Simulation summary

We ran HSE06+SOC on positive charge carriers (holes) in LiNbO3-type MgTiO₃ and found that its Seebeck coefficient (1e+18 cm⁻³ doping, 900 K) is 851 μV K⁻¹, its Seebeck coefficient (1e+19 cm⁻³ doping, 900 K) is 653 μV K⁻¹, its Seebeck coefficient (1e+20 cm⁻³ doping, 900 K) is 456 μV K⁻¹ and its Seebeck coefficient (1e+21 cm⁻³ doping, 900 K) is 263 μV K⁻¹. We ran SevenNet-0 (machine-learned potential) on Mg₂ZrPt₄Ge (P4/mmm, no. 123) and found that its lowest q = 0 optical phonon frequency ν_opt (minus sign if imaginary) is 31.07 cm-1. When Sc2Co2Ge (C2/c) is calculated with DFT-r2SCAN, the maximum spin moment within an atomic sphere is 1.01 μB, the mean spin-splitting energy over the uppermost 1 eV of the occupied bands is 0.111 eV, the average spin splitting within 1 eV above the conduction band minimum is 0.094 eV, the maximum spin polarisation of the current is 14 % and the energy difference E_non-AM − EAM between the most stable non-altermagnetic and altermagnetic orders is 7.9 meV per magnetic atom. We ran DFT-r2SCAN on PdPt₉In₂ (P4/mmm, no. 123) and found that its minimum palladium–platinum bond distance d_min is 2.78 angstrom, its Pt–Pt nearest-neighbor distance is 2.78 angstrom and its minimum platinum–indium bond distance d_min is 2.82 angstrom. When Ni2MnIn (Fm-3m) is measured, the saturation moment per atom is 1.143 μB (low-temperature magnetization). We ran DFT-r2SCAN on Ni₂MnIn (Fm-3m, no. 225) and found that its magnetic moment per atom is 1.21 μB per atom. When Mg₂CdZnSe₄ (P-42m, no. 111) is calculated with SevenNet-0 (machine-learned potential), the E_f is -0.96 eV/atom. We ran r²SCAN+rVV10 shifted to the HSE06 gap on Li2HgSnSe4 (I-42m) and found that its static refractive index n(0) is 2.53, its electronic dielectric constant is 6.38, its n(589 nm) is 2.87, its birefringence in the long-wavelength limit is 0.026, its Δn(589 nm) is 0.010 and its energy at which direct absorption first reaches 1 per micrometre is 1.82 eV. Measurements on WO3 (P21/c) at ambient pressure find a band gap of 2.6 eV (bulk). When WO3 (Pbcn) (at 12 GPa) is calculated with TASK, the calculated energy band gap is 2.53 eV.